Simulation summary

Compound	Space group	Case	Functional	Result	experimental value
CaMgAl	Imma	-	r2SCAN, for the best-conducting or the mean polarisation	energy of the lowest plasmon for the best-conducting or the mean polarisation 11.59 eV	-
B1 strontium monosulfide	-	+1% uniaxial strain along [001]	PBEsol	hole mass (harmonic mean over directions) 0.504 m_e; shear modulus (Hill average) 34.12 GPa; Young's modulus (Hill average) 83.86 GPa; energy relative to the unstrained cell 0.909 meV/atom; uniaxial stress, positive in tension 1.110 GPa	-
CsCl-type ScAl	-	-	PBE	density of states within about 0.2 eV of the Fermi level 0.416 states/eV per atom; mean Fermi velocity 4.567 10⁵ m/s; Drude plasma energy (mean over directions) 3.511 eV; resistivity times mean free path, ρλ (mean over directions) 19.84 10⁻¹⁶ Ω m²	-
β-tin elemental silicon	I4_1/amd	-	GFN1-xTB (tight binding)	density of states within about 0.2 eV of the Fermi level 0.524 states/eV per atom; mean Fermi velocity 8.160 10⁵ m/s; energy relative to the diamond structure 398.5 meV/atom	-
RbCaAsO4	Cmcm	-	diffusion Monte Carlo on cohesion (with LDA's fixed nodes, against r2SCAN)	correction by diffusion Monte Carlo to the cohesive energy 0.03 eV per atom	-
graphite (C)	P63/mmc	+0.5% biaxial strain in the (0001) plane	GFN1-xTB (tight binding)	volume 8.6 Å³ per atom	unstrained C (P63/mmc): volume 8.82 Å³/atom (diffraction)
MoI2Cl	Cmcm	-	r2SCAN+U	largest atomic moment 2.16 μB; magnetisation 0.00 T; lead of parallel spins over the best other order -93.8 meV per magnetic atom	-
GdMg4Cu2Au2	I4/mmm	-	r2SCAN	shear modulus 29 GPa; Young's modulus 77 GPa	-
tetragonal PbTiO3	P4mm	at 10 GPa	GLLB-SC	calculated band gap 2.94 eV	-
rock-salt lithium chloride	Fm-3m	-	PBE	calculated smallest direct gap 6.275 eV	band gap 9.4 eV (NaCl structure)
ZnGeN2 (zinc germanium dinitride)	R-3m	-3.6% biaxial strain in the (0001) plane, other dimensions held	PBEsol	lowest optical phonon at the zone centre (negative if imaginary) 122.6 cm⁻¹	-
Zr3V3C	Fd-3m	-	PBE	largest spin moment on one atom 0.000 μB	-
Ge2SiC	P-4m2	-1% uniaxial strain along [001]	GFN1-xTB (tight binding)	calculated band gap 0.00 eV	-
ordered W0.5Mo0.5S2	Pm	atomically thin sheet, 1 layer	PBE+D3(BJ)	cleavage energy 0.54 J/m²	-
Li3PaSe4	I-43m	-	r2SCAN+rVV10	density 5.40 g/cm³; cohesive energy 4.30 eV/atom	-
RbInClF3	Cmcm	-	r2SCAN	calculated band gap 4.44 eV	-
AgBi2Se3Cl	P21/m	-	r2SCAN+rVV10	density 7.45 g/cm³; energy above competing phases -4 meV/atom; cohesive energy 3.07 eV/atom	-
K2Te5	C2/m	-	r2SCAN+rVV10	net magnetic moment 0.00 μB per atom	-
ordered Ba0.5Sr0.5TiO3	Pmm2	at 6 GPa	PBEsol	mean electronic relative permittivity 6.476; long-wavelength refractive index (mean over directions) 2.545	Ba0.5Sr0.5TiO3 (alloy, Pm-3m): electronic permittivity 5.72 (298 K, square of refractive index, film deposited at 40% OMR, refractive index squared), refractive index 2.37 (film, at 600 nm, 298 K)
MoAg	P4/mmm	-	LDA	density of states within about 0.2 eV of the Fermi level 0.644 states/eV per atom; mean Fermi velocity 6.126 10⁵ m/s	-
OsInGa2	P4_2nm	-	r2SCAN	density 9.40 g/cm³; cohesive energy 4.22 eV/atom	-
RbNaCoH5	Pmmm	-	r2SCAN	formation energy -0.20 eV per atom	-
ordered Cd0.5Zn0.5Ga2O4	F-43m	at 20 GPa	r2SCAN	calculated smallest direct gap 3.162 eV	-
double perovskite Sr2ScReO6	-	-	r2SCAN	density 6.50 g/cm³; cohesive energy 6.17 eV/atom	-